First-principles data

LaH2Br in R-3m by r²SCAN+rVV10 → volume 18.6 Å³ per atom
Rb2HfBrCl5 in I4mm by r²SCAN+rVV10 → mean phonon frequency (Rb) 58 cm-1, mean phonon frequency (Hf) 121 cm-1, mean phonon frequency (Br) 109 cm-1, mean phonon frequency (Cl) 164 cm-1
TiPdNi4 in F-43m, [001] axis strained uniaxially by +2.4% by PET-OMat-S (machine-learned potential) → volume 12.4 Å³ per atom
Fm-3m MgO(100) on I-42d CuAlS2(110) by r²SCAN+rVV10 → work of separation 0.572 J/m², shortest distance across 1.79 Å, interface dipole -1.32 eV
CsLiF2 in C2/c, mobile holes (h⁺) by r²SCAN with spin–orbit coupling (remark: The holes are so heavy that they may hop rather than move in bands, which the calculation assumes) → Seebeck coefficient at 600 K (doping 1e+18 per cm³) 889 μV/K, Seebeck coefficient at 600 K (doping 1e+19 per cm³) 690 μV/K, Seebeck coefficient at 600 K (doping 1e+20 per cm³) 492 μV/K, Seebeck coefficient at 600 K (doping 1e+21 per cm³) 295 μV/K
La2Fe9Al in Cmmm by r²SCAN → states at the Fermi level 0.87 per eV per atom
La2AuZn2 in C2/m by r²SCAN → states at Fermi level with spin-orbit coupling 0.72 per eV per atom
Hf3RuAl3Ge2 in P-62m by r²SCAN (remark: metallic, and in good metals electrons carry most of the heat) → bulk over shear modulus 2.03, longitudinal sound speed 5.03 km/s, transverse sound speed 2.74 km/s, mean sound speed 3.06 km/s, Debye temperature 355 K, minimum lattice thermal conductivity 0.89 W/(m K)
full-Heusler Ni2HfSn by r²SCAN → nearest neighbours (Ni–Hf) 2.70 Å, nearest neighbours (Ni–Sn) 2.70 Å
Sr3Al2P4 in C2/c by r²SCAN → formation energy -1.19 eV per atom
orthorhombic silicon(IV) selenide in Ibam, neutral V_Si, Si-rich by r²SCAN+rVV10 → change of net moment 0.0 μB
calcium metaniobate in Pbam, mobile holes (h⁺) by HSE06 with spin–orbit coupling → Seebeck coefficient at 600 K (doping 1e+18 per cm³) 739 μV/K, Seebeck coefficient at 600 K (doping 1e+19 per cm³) 541 μV/K, Seebeck coefficient at 600 K (doping 1e+20 per cm³) 344 μV/K, Seebeck coefficient at 600 K (doping 1e+21 per cm³) 157 μV/K
ZrMn4In in F-43m, W_Zr, site fraction 1/4 by r²SCAN (remark: doubtful) → lattice constant a 7.121 Å, mean distance from the doped site to its 16 nearest neighbours 2.911 Å, change in volume per atom -13.40 %
Ca3RhGa3Ge2 in P-62m by r²SCAN → mean Bader basin volume (Ca) 13.5 Å³, mean Bader basin volume (Rh) 24.3 Å³, mean Bader basin volume (Ga) 19.4 Å³, mean Bader basin volume (Ge) 28.7 Å³
La2LuS3 in P-3m1 by r²SCAN → states at the Fermi level 0.48 per eV per atom
TiTa3N4 in Pm-3m by r²SCAN → absorption of a small sphere in water (400 to 700 nm) 14 μm²/μm³, absorption of a small sphere in water (700 to 1350 nm) 0.62 μm²/μm³
HfZrFeNi in F-43m by r²SCAN → states at Fermi level with spin-orbit coupling 0.96 per eV per atom, cohesive energy with spin-orbit coupling 5.41 eV/atom
Sb2Se2Te in R-3m, S_Se, site fraction 1/14 by PBEsol+D3(BJ) (remark: doubtful: it includes the strain energy of another functional's geometry) → substitution energy -0.12 eV
BaMgRhZn2 in P4/mmm by r²SCAN → states at the Fermi level 0.56 per eV per atom
zinc diarsenide in P4_12_12 by r²SCAN → computed band gap 1.33 eV; vs experimental value: ZnAs2 (monoclinic, P21/c): band gap 1.05 eV (exciton optical spectroscopy)
Nb2Fe3Ge in P6_3/mmc by r²SCAN → magnetic moment 0.00 μB per atom
Ni3Rh4Ir in C2/m by r²SCAN → resistivity times mean free path along worst axis 8.88 ×10⁻¹⁶ Ω m², spin polarisation of current -36 %
NbVTcRu in F-43m by GGA-PBEsol → density 9.86 g/cm³, energy above competing phases 65 meV/atom, states at Fermi level 1.03 per eV per atom
Zr10Si7 in P-31m, Sn substituting for Si (6-fold site), 1 in 21 by GGA-PBEsol → substitution energy 1.88 eV